Calculated properties

IMo3Te3 (space group R-3) by r2SCAN, from the Fermi surface => mean plasma frequency 1.17 eV
ClI2Na3 (space group Immm) by r2SCAN+rVV10 => hole mass (along a) 0.43 m_e, hole mass (along b) 2.9 m_e, hole mass (along c) 20 m_e
Pd-Ag-Au compound Pd2Ag3Au4 (space group C2/m) by DFT-r2SCAN => states at the Fermi level 0.28 per eV per atom
Ca2SnSbO6 (space group P21/m) by DFT-r2SCAN => nearest neighbours (Sn–O) 2.08 Å, nearest neighbours (Sb–O) 2.09 Å, nearest neighbours (Ca–O) 2.33 Å
Sr2SnTcO6 (strontium tin technetium oxide) (space group P21/c) by DFT-HSE06 => volume 13 Å³/atom
NaGdSe2 (space group R-3m) by an estimate of Ce³⁺'s light (PBEsol ΔSCF and a learned potential's force constants) => estimated Stokes shift of Ce³⁺ 0.19 eV, estimated width of each of Ce³⁺'s two emission bands at 300 K 169 meV
kesterite-type Cu2S4SnZn, (001) in-plane biaxial strain of +3.6% by DFT-PBEsol => lowest optical phonon at the zone centre (negative if imaginary) 74.58 cm⁻¹
AsFrNa2Se4 (space group I-42m) by DFT-r2SCAN => electron effective mass 0.81 m_e
Cs5P5Se12 (space group P-4) by vdW-DF-cx => lattice constant a 13.766 Å, lattice constant c 7.507 Å [lab value: a = 13.968, c = 7.546 Å (292 K, diffraction)]
Sr2ScSnO6 (strontium scandium tin oxide) (space group Fm-3m) by DFT-r2SCAN => interband ε2 (0.5 eV) 7.4, interband ε2 (0.75 eV) 1.3, interband ε2 (1 eV) 0.47, interband ε2 (1.25 eV) 0.50, interband ε2 (1.5 eV) 0.54, interband ε2 (2 eV) 0.06
4H-Ag, -1.2% [11-20] uniaxial strain by DFT (LDA) => lowest optical phonon at the zone centre (negative if imaginary) 55.36 cm⁻¹
Ca-Rh-Sn compound Ca4Rh7Sn6 (space group Im-3m) by DFT-r2SCAN => states at the Fermi level 0.34 per eV per atom
Fe3Si5 (iron silicide) (space group I4/mcm) by DFT-r2SCAN => magnetic moment 0.0 μB/atom
Fd-3m Lu2Ti2O7(100) on top of R-3c Al2O3(01-12) by r2SCAN+rVV10 => work of separation 1.69 J/m², shortest distance across 1.80 Å, interface dipole 0.373 eV
Ba2Se4Si (space group P21/m), v_Se, 4f site at (0.01, 0.51, 0.28) by r2SCAN+rVV10 with HSE06 band edges (remark: further charges may be stable) => transition level above valence band (+2/+1) 0.86 eV, transition level below conduction band (+2/+1) 2.39 eV, transition level above valence band (+1/0) 1.04 eV, transition level below conduction band (+1/0) 2.21 eV
Sr-La-Au compound SrLaAu2 (space group Fm-3m) by DFT-r2SCAN => volume 27 Å³/atom
Br2HTl (space group I4/mcm) by DFT-PBEsol => bulk modulus 18 GPa
Zn4MnS5 (zinc manganese sulfide) (space group Cm), (510) surface plane, outermost layer Zn4MnS5, subsurface Zn4MnS5, from the bulk band edges by DFT-r2SCAN => surface ionization energy 6.1 eV
B6Ba10IK2O18Sb (space group I4/mcm) by DFT-r2SCAN => bulk modulus 53 GPa
CsWOBr4 (space group C2) by r2SCAN+U+rVV10 => largest spin moment within a sphere 0.35 μB
CaTi2O4 (space group Pnma) by r2SCAN+U => field gradient Vzz (Ca) -1.03 ×10²¹ V/m², field gradient's asymmetry (Ca) 0.63, quadrupole coupling size (Ca) 1.01 MHz, highest NQR line (Ca) 0.208 MHz
Cu2O (space group Pn-3m), Cl on O's site next to N on O's site by DFT-HSE06 (remark: Cl_O–N_O can rearrange into a lower defect) => binding energy (positive if they attract) (Cl_O(+1) + N_O(0) → Cl_O–N_O(+1)) 0.55 eV, binding energy (positive if they attract) (Cl_O(+1) + N_O(-1) → Cl_O–N_O(0)) 1.05 eV
TiTaC2 (titanium tantalum carbide) (space group P4/mmm) by DFT-r2SCAN => wavelength (dip in reflectance) 570 nm, reflectance (dip in reflectance) 32 %
Cl2DyS2Tb (space group Pmm2) by r2SCAN+rVV10 => hole mass (along b) 0.20 m_e, hole mass (along a) 1.3 m_e
InTe3 (indium telluride) (space group Im-3m) by r2SCAN+rVV10 => formation energy -0.1 eV/atom
Li3Pa3Se8 (lithium protactinium selenide) (space group R-3m) by r2SCAN+rVV10 => magnetic moment 0.1 μB/atom
ClCsLi2Te (space group I4mm) by r2SCAN+rVV10 shifted to the HSE06 gap => refractive index at long wavelengths 1.93, electronic permittivity 3.74, refractive index at 589 nm 2.01, birefringence at long wavelengths 0.011, birefringence at 589 nm 0.016, Abbe number 18
Cu-Ag-Al compound CuAgAl (space group P21/m) by DFT-r2SCAN => reflectance (450 nm) 54 %, reflectance (550 nm) 49 %, reflectance (633 nm) 61 %, reflectance (650 nm) 63 %
Ba4CrTa3O12 (space group Im-3m) by r2SCAN+U => reflectance (450 nm) 10 %, reflectance (550 nm) 8 %, reflectance (633 nm) 4 %, reflectance (650 nm) 3 %
Ba-Pd-In-Sn compound BaPdIn2Sn (space group I4mm) by DFT-HSE06 => calculated band gap 0.0 eV
Ta2W3Mo (space group Cmmm) by DFT-r2SCAN => interband ε2 (0.5 eV) 43, interband ε2 (0.75 eV) 33, interband ε2 (1 eV) 28, interband ε2 (1.25 eV) 30, interband ε2 (1.5 eV) 29, interband ε2 (2 eV) 20
Cl2In2O5Ra3 (space group I4/mmm) by DFT-r2SCAN => mean on site force constant (Ra) 99 N/m, mean on site force constant (In) 250 N/m, mean on site force constant (O) 125 N/m, mean on site force constant (Cl) 48 N/m